Computed values

According to DFT-r2SCAN, VCrGe2 [Cmmm] has a maximum magnetic moment on an individual atom of 2.54 μB, a saturation magnetization of 0.21 T and a spin polarization ratio at the Fermi energy (absolute value) of 3 %.
At the r2SCAN+U level, Mn2V3O8 [C2/m] shows a maximum magnetic moment on an individual atom of 4.15 μB, a saturation magnetization of 0.00 T and a FM stabilisation energy against the most favourable competing order of -3 meV per magnetic atom.
According to r2SCAN+U, Cu4MnFeO6 [Cm] has a maximum magnetic moment on an individual atom of 3.90 μB, a saturation magnetization of 0.00 T and a FM stabilisation energy against the most favourable competing order of -33 meV per magnetic atom.
According to DFT-r2SCAN, Zr2CoNi [Amm2] has a maximum magnetic moment on an individual atom of 0.91 μB, a saturation magnetization of 0.00 T, a spin polarization ratio at the Fermi energy (absolute value) of 0.00 % and a FM stabilisation energy against the most favourable competing order of -10 meV per magnetic atom.
At the DFT-r2SCAN level, CoMnBO5 [P21/c] shows a maximum magnetic moment on an individual atom of 2.40 μB, a saturation magnetization of 0.00 T and a FM stabilisation energy against the most favourable competing order of -20 meV per magnetic atom.
At the DFT-r2SCAN level, Fe3Te [P4/nmm] shows a maximum magnetic moment on an individual atom of 3.05 μB, a saturation magnetization of 0.99 T, a spin polarization ratio at the Fermi energy (absolute value) of 47 % and a FM stabilisation energy against the most favourable competing order of -10 meV per magnetic atom.
At the r2SCAN+U level, Na6Cu9(PO4)8 [P-1] (remark: the magnetic order is undecided) shows a maximum magnetic moment on an individual atom of 0.74 μB, a saturation magnetization of 0.02 T and a FM stabilisation energy against the most favourable competing order of -6 meV per magnetic atom.
At the r2SCAN+U level, MnTiO3 [R3c] shows a maximum magnetic moment on an individual atom of 4.16 μB, a saturation magnetization of 0.00 T and a FM stabilisation energy against the most favourable competing order of -22 meV per magnetic atom. In experiments on it, the ordered moment is 3.9 μB (for Mn, 2 K, neutron diffraction).
At the DFT-r2SCAN level, Nb3V2Ge [P1] shows a maximum magnetic moment on an individual atom of 0.96 μB, a saturation magnetization of 0.00 T and a spin polarization ratio at the Fermi energy (absolute value) of 0.00 %.
According to r2SCAN+U, MnSnGeO6 [P-31c] has a maximum magnetic moment on an individual atom of 2.56 μB, a saturation magnetization of 0.00 T and a FM stabilisation energy against the most favourable competing order of -3 meV per magnetic atom.
At the r2SCAN+U level, NaCu6O8 [Fm-3m] shows a maximum magnetic moment on an individual atom of 0.39 μB, a saturation magnetization of 0.19 T, a spin polarization ratio at the Fermi energy (absolute value) of 100 % and a FM stabilisation energy against the most favourable competing order of 17 meV per magnetic atom.
According to DFT-r2SCAN, Cr6Ru [Cmmm] (remark: the magnetic order is undecided) has a maximum magnetic moment on an individual atom of 2.51 μB, a saturation magnetization of 0.27 T and a spin polarization ratio at the Fermi energy (absolute value) of 63 %.